How well do first-principles methods describe scheelite LiYF4?

C44: expt.: 40.9 GPa (single crystal) | calculated: DFT (r2SCAN) 40.7 GPa; rVV10 39.5 GPa; DFT-PBEsol 38.7 GPa; hybrid DFT (HSE06) 40.9 GPa; BLYP 36.6 GPa; revPBE 33.7 GPa; vdW-DF2 37.8 GPa; vdW-DF-cx 34.5 GPa; HSEsol 42.6 GPa; DFT-PBE 36.6 GPa; HSE06+D3 42 GPa; PBE0 41.1 GPa; DFT (LDA) 41.8 GPa; revPBE+D3 36.6 GPa
C13: expt.: 52.6 GPa (single crystal) | calculated: rev-vdW-DF2 60.6 GPa; vdW-DF2 58 GPa; rVV10 63.2 GPa; DFT-PBE 56.5 GPa; BLYP 54.4 GPa; DFT (LDA) 74.6 GPa; r2SCAN+D4 66.1 GPa; DFT (r2SCAN) 64.9 GPa; revPBE+D3 56.4 GPa; vdW-DF3-opt2 62.6 GPa; PBE0 61.7 GPa; hybrid DFT (HSE06) 61.5 GPa; DFT-PBEsol 62.7 GPa; revPBE 49 GPa
Lattice thermal conductivity at 300 K: expt.: 6 W/(m K) (thermal conductivity, single crystal); 6.3 W/(m K) (thermal conductivity, single crystal, 300 K) | calculated: Boltzmann equation in the hybrid HSE06 5.3 W/(m K); Boltzmann equation in r2SCAN 5.69 W/(m K); DFT (r2SCAN) 5.7 W/(m K); Boltzmann equation in PET-MAD, on a structure that the potential relaxed and DFT didn't, by the Boltzmann equation in a learned potential 5.69 W/(m K); Slack's formula on r2SCAN's elastic constants 2.4 W/(m K)
Highest zone-center phonon (calculated without LO-TO splitting): expt.: 447 cm⁻¹ (Raman) | calculated: DFT (LDA) 500 cm⁻¹; DFT (r2SCAN) 473 cm⁻¹; hybrid DFT (HSE06) 449 cm⁻¹; BLYP 423 cm⁻¹; PBE0 450 cm⁻¹; vdW-DF2 452 cm⁻¹; MS2 466 cm⁻¹; r2SCAN+rVV10 490 cm⁻¹; DFT-PBE 429 cm⁻¹; r2SCAN+D3 486 cm⁻¹; RPBE 414 cm⁻¹; DFT-PBEsol 453 cm⁻¹; BEEF-vdW 440 cm⁻¹; revPBE 418 cm⁻¹
Lattice constant a: expt.: 5.168 Å (scheelite, single crystal); 5.18 Å (tetragonal, single crystal); 5.175 Å (scheelite type) | calculated: vdW-DF2 5.25 Å; LAK 5.168 Å; revPBE 5.303 Å; HSE06+D3 5.124 Å; r2SCAN+rVV10 5.132 Å; PBE0 5.173 Å; r2SCAN+D4 5.146 Å; DFT-PBE 5.231 Å; vdW-DF3-opt2 5.169 Å; DFT-PBEsol 5.162 Å; hybrid DFT (HSE06) 5.176 Å; revPBE+D3 5.211 Å; r2SCAN+D3 5.136 Å; DFT (LDA) 5.063 Å
C66: expt.: 17.7 GPa (single crystal) | calculated: rVV10 23.5 GPa; BLYP 26 GPa; rev-vdW-DF2 23.1 GPa; DFT-PBE 24.1 GPa; hybrid DFT (HSE06) 26.3 GPa; r2SCANh 24.1 GPa; revPBE 23.3 GPa; PBE0 26.3 GPa; DFT (r2SCAN) 23.3 GPa; vdW-DF3-opt2 22.8 GPa; HSEsol 24.9 GPa; B3LYP 28 GPa; DFT-PBEsol 21.9 GPa; DFT (LDA) 22.3 GPa